First-principles data

formula  symmetry  system  method  remark  result  expt.
cubic IrMoNbHf  F-43m, #216  -  DFT-r2SCAN  -  colour parameter L* 81; CIELAB a* 0.00; CIELAB yellow-blue coordinate b* -5; chroma in the CIE L*a*b* colour space 5  -
monoclinic copper diphosphide (CuP2)  P21/c, #14  -  optB86b-vdW  -  E_f -0.13 eV/atom  formation enthalpy = -29 kcal/mol, or -0.419 eV/atom (298 K)
WMoBeB  Amm2  -  DFT-r2SCAN  -  5d-projected local density of states at the Fermi level per eV per tungsten atom 0.61; 4d-projected local density of states at the Fermi level per eV per molybdenum atom 0.77; 2p-projected local density of states at the Fermi level per eV per boron atom 0.088  -
tetragonal barium peroxide  -  (001) surface  DFT-r2SCAN  -  γ_surf 0.34 J m⁻²  -
rhombohedral ordered Hg0.8Zn0.2S  R3m, #160  -  DFT-PBEsol  -  lowest optical-branch frequency at the BZ center (negative for an imaginary mode) 20.36 cm⁻¹; lattice thermal conductivity (κxx + κyy + κzz)/3 at 300 K 1.092 W/(m·K); basal-plane (⊥ c) lattice thermal conductivity at T = 300 K 1.233 W/(m·K); isotropic average of the lattice thermal conductivity tensor at 300 K in the absence of isotopic disorder 1.098 W/(m·K)  -
Sr2InBi2  Cmc21  -  r²SCAN+rVV10  -  absorptive part ε2 of the interband dielectric function averaged from 800 to 2500 nm 5.8  -
erniggliite (SnTl2As2S6)  -  -  r²SCAN+rVV10  -  electron effective mass mn* (density of states) 0.39 m_0; conduction band effective density of states Nc at 300 K 6.1e+18 cm^-3; gap to the next-higher conduction band 1.08 eV; hole eff. mass 1.5 m_0; mdh* 5.5 m_0; effective valence band density of states (300 K) 3.3e+20 cm^-3  -
rhombohedral GaIr3Mg2  R-3m, #166  -  DFT-HSE06  -  calculated band gap 0.00 eV  -
rhombohedral AgSr2O2F  R-3m, #166  -  DFT-r2SCAN  -  Ag-site Vzz -22.8 ×10²¹ V/m²; silver electric field gradient (EFG) asymmetry parameter 0.00; Sr-site Vzz 13.7 ×10²¹ V/m²; strontium electric field gradient (EFG) asymmetry parameter 0.00; magnitude of CQ(Sr) 101 MHz; highest ν_NQR(Sr) 16.8 MHz  -
rhombohedral TiSeHBr  R3m, #160  at the lattice parameters of HfSeHBr  r²SCAN+D3(BJ)  -  c33 22.27 GPa; c44 8.84 GPa; Poisson's ratio (Voigt–Reuss–Hill average) 0.222  -
orthorhombic BiSbS3  Pnma, #62  S vacancy, Wyckoff 4c, x = 0.32, y = 0.25, z = 0.21, in the chemical potential limit that most favors the defect  r²SCAN+rVV10 with HSE06 band edges  further charges may be stable  ΔEf(q = +2) with the Fermi energy at the VBM -1.00 eV; ΔEf(q = +1) with the Fermi energy at the VBM 0.32 eV; ΔEf(q = 0) with the Fermi energy at the VBM 1.17 eV  -
orthorhombic MnBiS2Cl  Pnma, #62  -  DFT-r2SCAN  -  V/N 22.6 A^3/atom  volume = 22.68 Å³/atom (diffraction)
orthorhombic Ba5Sb2Te  Cmcm, #63  (001) surface  RPBE  -  ΔE_ads of undissociated N2 at the RPBE level -0.60 eV  -
monoclinic NdLa2Tl3Se6  C2/m, #12  -  r²SCAN+rVV10  -  electron effective mass mn* (density of states) 2.6 m_0; conduction band effective density of states Nc at 300 K 1.1e+20 cm^-3; gap to the next-higher conduction band 0.07 eV; hole eff. mass 0.34 m_0; mdh* 0.35 m_0; effective valence band density of states (300 K) 5.1e+18 cm^-3  -
tetragonal Ag2KSbS4  I-42m, #121  -  BLYP  it relaxed far from the starting structure  E_f -0.43 eV/atom  -
BaMg2IrGe  P4/mmm  -  DFT-r2SCAN  -  average Bader volume per Ba atom 31.2 Å^3; average Bader volume per Mg atom 9.6 Å^3; average Bader volume per Ir atom 45.6 Å^3; average Bader volume per Ge atom 27.3 Å^3  -
PbReF6  R-3  -  DFT-HSE06  doubtful: it includes the strain energy of another functional's geometry  E_f -2.31 eV/atom  -
triclinic LiNa3H4S4  P1, #1  at the lattice parameters of Na3LiH4Se4  DFT-r2SCAN  -  lowest optical-branch frequency at the BZ center (negative for an imaginary mode) 77.82 cm⁻¹; average electronic part of the relative permittivity 2.458; orientationally averaged refractive index in the long-wavelength limit 1.568  -
trigonal VNa2S2F  P-3m1, #164  -  DFT-HSE06  -  calculated band gap 1.61 eV  -
orthorhombic ordered InAs0.25P0.75  Amm2, #38  electron transport  r²SCAN with spin–orbit coupling  -  Seebeck coefficient at 900 K and a carrier concentration of 1e+18 cm⁻³ -299 μV K⁻¹; Seebeck coefficient at 900 K and a carrier concentration of 1e+19 cm⁻³ -139 μV K⁻¹  -
tetragonal Cr4LiN5  I4/m, #87  -  DFT-r2SCAN  -  V/N 8.6 A^3/atom  -
full-Heusler SnZrCo2  -  -  DFT-r2SCAN  -  average Bader volume per Co atom 14.6 Å^3; average Bader volume per Zr atom 13.3 Å^3; average Bader volume per Sn atom 18.9 Å^3  -
tetragonal Al2GaY  P4/mmm, #123  spin-orbit: if heavy  DFT-r2SCAN  -  r2SCAN electron-phonon resistivity at 300 K in the lowest-resistivity direction, including any SOC correction 11.09 micro-ohm cm; resistivity anisotropy ρ_max/ρ_min (r2SCAN, with any spin-orbit correction) 1.13; phonon-limited electrical resistivity at 77 K from the Ziman formula 1.71 micro-ohm cm; r2SCAN phonon-limited temperature coefficient of resistivity α at 300 K with any correction for spin-orbit coupling 0.369 % per K; electron transport relaxation time τtr at 300 K (Drude model, r2SCAN, incl. any SOC correction) 10.2 fs; unscreened free-carrier plasma energy (r2SCAN meta-GGA, any SOC correction included) 6.32 eV  -
orthorhombic Bi2AlKCs2  Ibam, #72  -  r²SCAN+rVV10  -  shortest Al–Bi bond length 2.85 Å; shortest K–Bi bond length 3.50 Å; shortest Cs–Bi bond length 3.79 Å  -